Computed values

KCuSe [Cmcm]
functional: HSE06 hybrid DFT
calculated energy band gap: 2.53 eV

CsRbK2BeAs2 [R3m]
functional: DFT (PBEsol)
minimum optical phonon frequency ω_min at the Γ point (imaginary modes negative): 30.82 cm-1

MnAlSi [I4mm], (101) surface, ending in Si over Mn, from the bulk band edges
functional: r2SCAN meta-GGA
surface EA: 4.13 eV

BiZrIrO6 [P-31c]
functional: r2SCAN meta-GGA
worst-axis resistivity scaling figure of merit ρ_0 × λ: 83.2 ×10⁻¹⁶ Ω m²
spin polarization of the current: -100 %

CuGeP2 [I-42d]
functional: DFT (PBEsol)
minimum optical phonon frequency ω_min at the Γ point (imaginary modes negative): 97.24 cm-1

skutterudite RhSb3
functional: rVV10
V/N: 26.6 Å3/atom
experiment: volume = 24.59 Å³/atom (diffraction)

Hf2SnO6 [Pbcn]
functional: HSE06 hybrid DFT
calculated energy band gap: 5.22 eV

CaRuRhP2 [I-4m2]
functional: r2SCAN meta-GGA
mean atoms-in-molecules (AIM) basin volume for Ca: 12.3 Å^3
mean atoms-in-molecules (AIM) basin volume for Ru: 16.7 Å^3
mean atoms-in-molecules (AIM) basin volume for Rh: 16.8 Å^3
mean atoms-in-molecules (AIM) basin volume for P: 16.6 Å^3